Computed values

compound; space group; system; theory; remark; result; experimental value
orthorhombic YRhBi; Pnma; -; r2SCAN meta-GGA; -; "energy above the convex hull 39 meV atom⁻¹; cohesive energy Ec 4.76 eV/atom; total DOS at the Fermi energy 0.49 per eV per atom; γ_band 3.45 mJ/(mol K²); theoretical density 9.89 g/cm3; formation energy with SOC -0.773 eV/atom"; -
La3NiSn; P63/mmc; -; r2SCAN meta-GGA; -; "energy above the convex hull 79 meV atom⁻¹; cohesive energy Ec 4.43 eV/atom; total DOS at the Fermi energy 1.21 per eV per atom; γ_band 14.30 mJ/(mol K²); theoretical density 6.90 g/cm3; formation energy with SOC -0.490 eV/atom"; -
GeSiON2; P21; -; r2SCAN meta-GGA; -; "heat capacity Cv at 50 K 6.5 J/(mol K); heat capacity Cv at 100 K 24.5 J/(mol K); heat capacity Cv at 200 K 54.5 J/(mol K); heat capacity Cv at 298 K 75.5 J/(mol K); heat capacity Cv at 600 K 106.0 J/(mol K); heat capacity Cv at 1000 K 117.0 J/(mol K)"; -
MnCoC; P21/c; -; r2SCAN meta-GGA; -; "energy above the convex hull 219 meV atom⁻¹; cohesive energy Ec 5.10 eV/atom; total DOS at the Fermi energy 0.51 per eV per atom; γ_band 3.60 mJ/(mol K²); theoretical density 7.17 g/cm3"; -
orthorhombic Sc2Au3Zn5; Cmc21; -; r2SCAN meta-GGA; -; "energy above the convex hull 41 meV atom⁻¹; cohesive energy Ec 3.03 eV/atom; total DOS at the Fermi energy 0.38 per eV per atom; γ_band 9.0 mJ/(mol K²); theoretical density 9.71 g/cm3; formation energy with SOC -0.480 eV/atom"; -
tetragonal Mo5Nb3; P4/mmm; using the Ta5Nb3 cell parameters; PBEsol+DMFT; -; electronic heat capacity coefficient 10.264 mJ/(mol K²); -
TaFeSi; Pnma; (100) surface, 6.1 Å film; PBEsol+DMFT; doubtful: the result may owe much to the strain of another method's geometry; electronic heat capacity coefficient 17.262 mJ/(mol K²); -
ZnAlAsS; R3m; -; r2SCAN meta-GGA; -; "heat capacity Cv at 50 K 22.0 J/(mol K); heat capacity Cv at 100 K 49.2 J/(mol K); heat capacity Cv at 200 K 78.4 J/(mol K); heat capacity Cv at 298 K 88.8 J/(mol K); heat capacity Cv at 600 K 96.8 J/(mol K); heat capacity Cv at 1000 K 98.8 J/(mol K)"; -
monoclinic Cu3Zn2O5; C2; -; PET-OMat, harmonic, on a structure that the potential relaxed and DFT didn't; -; "ω_upper/ω_lower of the lowest phonon gap (MLIP, 1 if none) 1; EZP (ML potential) 54.9 meV atom⁻¹; MLIP vibrational entropy S_vib at 298 K 232 J/(mol K)"; -
quadruple perovskite calcium copper titanium oxide (CaCu3Ti4O12); -; -; r2SCAN meta-GGA; -; "phonon contribution to the entropy (T = 50 K) 14 J/(mol K); phonon contribution to the entropy (T = 100 K) 70 J/(mol K); phonon contribution to the entropy (T = 200 K) 222 J/(mol K); phonon contribution to the entropy (T = 298 K) 360 J/(mol K); phonon contribution to the entropy (T = 600 K) 662 J/(mol K); phonon contribution to the entropy (T = 1000 K) 904 J/(mol K)"; standard entropy = 368.4 J/(mol K) (polycrystal, 298.15 K, low-temperature adiabatic and relaxation calorimetry)
hexagonal Nb2CrFe3; P63/mmc; uniaxial strain ∥ [0001]: +2.4%, transverse dimensions constant; PBEsol+DMFT; -; electronic heat capacity coefficient 40.524 mJ/(mol K²); -
monoclinic Ba4SiI3; P2/c; -; r2SCAN+rVV10; -; "energy above the convex hull 0.0 meV atom⁻¹; cohesive energy Ec 3.67 eV/atom; total DOS at the Fermi energy 0.35 per eV per atom; γ_band 6.64 mJ/(mol K²); theoretical density 4.67 g/cm3; formation energy with SOC -1.404 eV/atom"; -